Computed values

[DFT-r2SCAN] B3PAsSb (Cm), -1.6% uniaxial strain along [100]: largest Sb–ligand distance in the first coordination shell = 2.264 Å, average transverse strain = 0.180 %
[r2SCAN+rVV10] TlYZnSe3 (#63): formation enthalpy = -1.32 eV per atom
[DFT-r2SCAN] CaNi35Zn22Ge6 (#65): bulk modulus B = 164 GPa
[DFT-r2SCAN] Ag2CaSnS4 (#121): formation enthalpy = -0.81 eV per atom
[r2SCAN with HSE06 band edges] YCuSe2 (#12), interstitial selenium (Se_i), under the most favorable growth conditions for the defect (remark: further charges may be stable): energy of formation for net charge 0 with the electron chemical potential at the VBM = 2.35 eV, energy of formation for net charge -1 with the electron chemical potential at the VBM = 4.02 eV, energy of formation for net charge -2 with the electron chemical potential at the VBM = 5.88 eV
[DFT-r2SCAN] Ta4Ge2C (Pbam): reflectivity for light of wavelength 450 nm = 47 %, reflectivity for light of wavelength 550 nm = 49 %, reflectivity for light of wavelength 633 nm = 51 %, reflectivity for light of wavelength 650 nm = 51 %
[DFT-r2SCAN] La2Bi4O9 (C2) (remark: signs depend on the cell's orientation): Pockels tensor component r43 = 6.83 pm/V, Pockels tensor component r22 = 4.18 pm/V, Pockels tensor component r63 = -2.45 pm/V, Pockels tensor component r32 = 2.25 pm/V, Pockels tensor component r61 = 1.64 pm/V, Pockels tensor component r12 = 1.40 pm/V
[DFT-r2SCAN] L21 PrAg2In: perceptual lightness L* = 79, a* coordinate in CIELAB color space = 0.00, yellowness (b*) = 8, C* = 8
[DFT-r2SCAN] V6Mo5Ni (#71): cell volume per atom = 13.9 Å³/atom
[DFT-r2SCAN] (11-20)-oriented Nb2CuAl3 surface (#166): surface energy per unit area = 2.29 J m⁻²
[r2SCAN+rVV10] Na2YbCdSb2 (Pmc21): nearest-neighbour bond length d(Cd–Sb) = 2.85 Å, nearest-neighbour bond length d(Na–Sb) = 3.07 Å, nearest-neighbour bond length d(Yb–Sb) = 3.12 Å
[DFT-r2SCAN] RhPTe (#29): computed min. direct gap = 1.26 eV, computed band gap with SOC = 0.65 eV
[PBEsol+DMFT] NiAu2In (P4/mmm), on the lattice of PdAu2In: maximum long-time d-shell magnetic moment in the paramagnetic phase = 0.177 μB, maximum short-time (τ = 0) d-shell moment = 0.986 μB, mass enhancement m*/m = 1.596
[r2SCAN+rVV10] AgSnAsSe3 (P21/m): average volume of silver atoms by Bader partitioning = 19.0 Å³, average volume of tin atoms by Bader partitioning = 23.4 Å³, average volume of arsenic atoms by Bader partitioning = 18.9 Å³, average volume of selenium atoms by Bader partitioning = 27.7 Å³
[DFT-r2SCAN] Ca3SiO (Imma), +2% uniaxial strain along [100]: computed band-gap energy = 0.26 eV; vs experiment: unstrained Ca3SiO (Imma): band gap = 0.87 eV (powder, diffuse reflectance)
[DFT-r2SCAN] Pd8AgGa2 (#12): shear modulus μ = 42.6 GPa, Young's modulus of elasticity = 117 GPa, Poisson coefficient = 0.38, density = 11.1 g/cm3, bulk modulus = 159 GPa, universal anisotropy factor A_U = 1.5